First-principles data

Q: What does r2SCAN give for Mg2Rh4AlSn (P4/mmm)?
A: The EFG Vzz (Sn) is 1.08 ×10²¹ V/m² and the (Vxx − Vyy)/Vzz at the Sn site is 0.00.

Task: estimate the r2SCAN result for ScTiNi2Sn2 (R3m).
Answer: EFG Vzz (Sc) -0.50 ×10²¹ V/m², (Vxx − Vyy)/Vzz at the Sc site 0.00, abs(CQ) for Sc 2.68 MHz, position of the highest-frequency peak in the scandium NQR spectrum 0.575 MHz, EFG Vzz (Ti) 0.38 ×10²¹ V/m² and (Vxx − Vyy)/Vzz at the Ti site 0.00

Task: estimate the r2SCAN result for Sr3Pd2Al4 (C2/m).
Answer: EFG Vzz (Pd) -5.34 ×10²¹ V/m², (Vxx − Vyy)/Vzz at the Pd site 0.36, abs(CQ) for Pd 85.3 MHz and position of the highest-frequency peak in the palladium NQR spectrum 25.0 MHz

Q: What does r2SCAN give for α-Ti (P63/mmc)?
A: The EFG Vzz (Ti) is 2.03 ×10²¹ V/m², the (Vxx − Vyy)/Vzz at the Ti site is 0.00, the abs(CQ) for Ti is 12.2 MHz and the position of the highest-frequency peak in the titanium NQR spectrum is 2.60 MHz.
When it is measured, the quadrupole coupling is 9.25 MHz (for Ti, for ⁴⁹Ti, at room temperature, by nuclear magnetic resonance, on a powder).

Task: estimate the r2SCAN result for LiBi(CO3)2 (R-3).
Answer: EFG Vzz (Li) -0.023 ×10²¹ V/m², (Vxx − Vyy)/Vzz at the Li site 0.00, abs(CQ) for Li 0.022 MHz, position of the highest-frequency peak in the lithium NQR spectrum 0.011 MHz, EFG Vzz (Bi) -5.01 ×10²¹ V/m² and (Vxx − Vyy)/Vzz at the Bi site 0.00

Q: What does r2SCAN give for Ag3Sc3SnSe8 (R-3m)?
A: The EFG Vzz (Ag) is 1.28 ×10²¹ V/m², the (Vxx − Vyy)/Vzz at the Ag site is 0.39, the EFG Vzz (Sc) is -0.62 ×10²¹ V/m², the (Vxx − Vyy)/Vzz at the Sc site is 0.48, the abs(CQ) for Sc is 3.31 MHz and the position of the highest-frequency peak in the scandium NQR spectrum is 0.692 MHz.

Q: What does r²SCAN+rVV10 give for NaCdAuTe2 (Pccm)?
A: The EFG Vzz (Na) is 0.28 ×10²¹ V/m², the (Vxx − Vyy)/Vzz at the Na site is 0.45, the abs(CQ) for Na is 0.713 MHz, the position of the highest-frequency peak in the sodium NQR spectrum is 0.368 MHz, the EFG Vzz (Cd) is -4.32 ×10²¹ V/m² and the (Vxx − Vyy)/Vzz at the Cd site is 0.35.

Task: estimate the r²SCAN+rVV10 result for RbPt2Te3 (R-3m).
Answer: EFG Vzz (Rb) -2.84 ×10²¹ V/m², (Vxx − Vyy)/Vzz at the Rb site 0.00, abs(CQ) for Rb 9.17 MHz, position of the highest-frequency peak in the rubidium NQR spectrum 4.59 MHz, EFG Vzz (Te) -15.8 ×10²¹ V/m² and (Vxx − Vyy)/Vzz at the Te site 0.24

Q: What does r2SCAN give for NdMg5Ni (Cmcm)?
A: The EFG Vzz (Ni) is 3.87 ×10²¹ V/m², the (Vxx − Vyy)/Vzz at the Ni site is 0.38, the abs(CQ) for Ni is 15.1 MHz and the position of the highest-frequency peak in the nickel NQR spectrum is 7.75 MHz.

Q: What does r²SCAN+rVV10 give for La3ZnN (Pnma)?
A: The EFG Vzz (Zn) is -1.20 ×10²¹ V/m², the (Vxx − Vyy)/Vzz at the Zn site is 0.96, the abs(CQ) for Zn is 3.53 MHz, the position of the highest-frequency peak in the zinc NQR spectrum is 0.940 MHz, the EFG Vzz (N) is -0.58 ×10²¹ V/m² and the (Vxx − Vyy)/Vzz at the N site is 0.65.

Q: What does r2SCAN give for Sc3Ni6Zn2 (Im-3m)?
A: The EFG Vzz (Sc) is 1.24 ×10²¹ V/m², the (Vxx − Vyy)/Vzz at the Sc site is 0.00, the abs(CQ) for Sc is 6.58 MHz, the position of the highest-frequency peak in the scandium NQR spectrum is 1.41 MHz, the EFG Vzz (Ni) is -3.86 ×10²¹ V/m² and the (Vxx − Vyy)/Vzz at the Ni site is 0.74.

Q: What does r²SCAN+rVV10 give for Rb2TlAlSb2 (Ibam)?
A: The EFG Vzz (Rb) is -1.96 ×10²¹ V/m², the (Vxx − Vyy)/Vzz at the Rb site is 0.19, the abs(CQ) for Rb is 6.33 MHz, the position of the highest-frequency peak in the rubidium NQR spectrum is 3.18 MHz, the EFG Vzz (Tl) is 6.18 ×10²¹ V/m² and the (Vxx − Vyy)/Vzz at the Tl site is 0.59.

Task: estimate the r²SCAN+U result for TaV(PO4)3 (R3c).
Answer: EFG Vzz (Ta) 7.43 ×10²¹ V/m², (Vxx − Vyy)/Vzz at the Ta site 0.00, abs(CQ) for Ta 570 MHz, position of the highest-frequency peak in the tantalum NQR spectrum 122 MHz, EFG Vzz (V) -11.1 ×10²¹ V/m² and (Vxx − Vyy)/Vzz at the V site 0.00

Task: estimate the r2SCAN result for LiPaGeS4 (Imma).
Answer: EFG Vzz (Li) 0.037 ×10²¹ V/m², (Vxx − Vyy)/Vzz at the Li site 0.95, abs(CQ) for Li 0.036 MHz, position of the highest-frequency peak in the lithium NQR spectrum 0.020 MHz, EFG Vzz (Pa) -22.8 ×10²¹ V/m² and (Vxx − Vyy)/Vzz at the Pa site 0.99

Task: estimate the r²SCAN+U result for SrAgCoF6 (P42nm).
Answer: EFG Vzz (Co) 19.8 ×10²¹ V/m², (Vxx − Vyy)/Vzz at the Co site 0.08, abs(CQ) for Co 201 MHz and position of the highest-frequency peak in the cobalt NQR spectrum 43.0 MHz

Task: estimate the r2SCAN result for Sc5CuAg4 (P4/mmm).
Answer: EFG Vzz (Cu) 0.73 ×10²¹ V/m², (Vxx − Vyy)/Vzz at the Cu site 0.00, abs(CQ) for Cu 3.86 MHz and position of the highest-frequency peak in the copper NQR spectrum 1.93 MHz